DFT results

* Ag3PO4 (R3c): HSE06 electronic dielectric constant 3.73, refr. index 1.93, birefringence Δn 0.005, R (below Eg) 0.101, electronic polarizability volume 12.4 Å³ per formula unit [experimental value: Ag3PO4 (cubic H2_1, P-43n): refractive index 1.975 (at 589 nm)]
* GaCuPdMg (F-43m, no. 216): r2SCAN average Bader volume per Mg atom 5.3 Å³, average Bader volume per Pd atom 21.4 Å³, average Bader volume per Cu atom 15.8 Å³, average Bader volume per Ga atom 15.2 Å³
* C15H18N2O2S (P-1, no. 2): r2SCAN+rVV10 N 2p electron count per atom (filled states) 3.7, N 2p-band center vs. VBM (occupied states) -6.10 eV, S 3p electron count per atom (filled states) 4.4, S 3p-band center vs. VBM (occupied states) -1.23 eV
* SiB2S3 (Im-3, no. 204): HSE06 computed VBM–CBM gap 0.38 eV
* Rh5Ca2Ge4 (Fmmm, no. 69): r2SCAN main component Vzz of the EFG tensor at Ca 1.47 ×10²¹ V/m², ηQ(Ca) 0.77, absolute value of the nuclear quadrupole coupling constant of calcium 1.45 MHz, highest pure quadrupole resonance frequency of calcium 0.291 MHz, main component Vzz of the EFG tensor at Ge -11.8 ×10²¹ V/m², ηQ(Ge) 0.76
* Nb3V2Zn (Cmmm): LDA computed VBM–CBM gap 0.00 eV
* Bi4Pd3RhBa2 (P-4m2, no. 115): r2SCAN+rVV10 lightness in the CIE L*a*b* color space 69, a* coordinate in CIELAB color space 9, yellowness (b*) 4, CIELAB chroma C* 10
* HfCaSiO5 (C2/c, no. 15), vacancy on the oxygen sublattice, atomic position 4e: 0, 0.09, 0.25: HSE06 (remark: further charges may be stable) (−/2−) charge transition level above the VBM 6.20 eV, (−/2−) charge transition level below the CBM 0.51 eV
* Na4SiSe4 (Pnma, no. 62): r2SCAN+rVV10 shifted to the HSE06 gap direct absorption edge (α = 1 μm⁻¹) 3.61 eV, computed excess of the optical onset over the energy gap 0.37 eV, direct absorption edge (α = 10 μm⁻¹) 4.15 eV, direct contribution to the absorption coefficient at 589 nm 0.00 per μm, ideal solar conversion efficiency of a 0.5 micron thick PV cell without phonon-assisted absorption 0.8 %
* Cs2CaCdBi2 (P-4m2): r2SCAN+rVV10 elastic tensor component C11 39.1 GPa, elastic tensor component C12 9.0 GPa, elastic tensor component C13 12.5 GPa, elastic tensor component C33 29.3 GPa, elastic tensor component C44 4.6 GPa, elastic tensor component C66 18.6 GPa
* Al4CaS7 (Pmn21, no. 31), terbium substitutional on calcium: r2SCAN with HSE06 band edges PL band width W(300 K) for hole capture by the 0 state 0.31 eV
* Al3AsSe3 (Cm, no. 8), T = 600 K: r2SCAN+rVV10 50% thermal conductivity accumulation frequency at 100 nm grain size 68 cm^-1, 90% thermal conductivity accumulation frequency at 100 nm grain size 127 cm^-1
* RhPtScMg (F-43m, no. 216): LDA wavenumber of the lowest-lying optical phonon at the Brillouin zone centre (negative if imaginary) 139.9 cm^-1
* cubic Y2O3 (Ia-3, no. 206): PBEsol elastic stiffness constant C33 220 GPa, elastic stiffness constant C44 72.9 GPa, elastic stiffness constant C66 72.9 GPa [experimental value: C44 74.6 GPa (single crystal, 295 K, Brillouin spectroscopy)]
* TaTiO4 (I41md, no. 109): HSE06 computed VBM–CBM gap 2.08 eV
* Hf4AlN4 (I4/m, no. 87), at 16 GPa: r2SCAN dilatation ΔV/V -6.246 %
* Pt6PdIr (P4/mmm, no. 123): r2SCAN lightness in the CIE L*a*b* color space 90, a* coordinate in CIELAB color space 0.00, yellowness (b*) 3, CIELAB chroma C* 3
* IrPtNiO6 (P-31c, no. 163): r2SCAN+U F_vib including zero-point energy at 50 K 72 meV atom⁻¹, F_vib including zero-point energy at 100 K 70 meV atom⁻¹, F_vib including zero-point energy at 200 K 62 meV atom⁻¹, F_vib including zero-point energy at 298 K 47 meV atom⁻¹, F_vib including zero-point energy at 600 K -33 meV atom⁻¹, F_vib including zero-point energy at 1000 K -194 meV atom⁻¹
* NbNiB3 (Cmcm): r2SCAN (remark: the magnetic order is undecided) net magnetic moment μ 0.04 μB/atom
* ZnPt6W (P4/mmm, no. 123), neutral vacancy on the zinc sublattice, 32-atom cell, chemical potentials of the pure elements: PET-MAD-S 1.6 (machine-learned potential) formation enthalpy 2.01 eV
* PtScP (Pnma, no. 62), positive charge carriers (holes): r2SCAN + spin-orbit coupling (remark: The undoped crystal's own electrons and holes change the coefficient by 10 μV/K or more up to 10²⁰ per cm³ at 300 K, up to 10²¹ at 600 K and up to 10²¹ at 900 K, and the second set's often at heavier doping and lower temperature too. Those values, of which some even have their sign reversed, hang on the overlap, and on giving electrons and holes the same relaxation time. r2SCAN can close a real gap. HSE06 gives these bands no gap) largest ratio of power factor to scattering time at 300 K 2.8 ×10¹⁰ W/(m K² s), largest ratio of power factor to scattering time at 600 K 9.8 ×10¹⁰ W/(m K² s), largest ratio of power factor to scattering time at 900 K 14 ×10¹⁰ W/(m K² s)
* BeZnSe2 (Pmn21, no. 31): r2SCAN bulk modulus B0 71 GPa
* AlPd2 (I4/mmm, no. 139), (1 1 0) surface, t_film = 14.5 Å: HISS average DOS within approximately ±0.2 eV of the Fermi level 0.261 states/eV per atom
* Ba2BiSbO6 (R-3), (10-11) surface, ending in half a plane of Bi over O: r2SCAN onset of empty surface states below the bulk CB edge 0.22 eV, tensile surface stress τ averaged over in-plane directions 1.0 N/m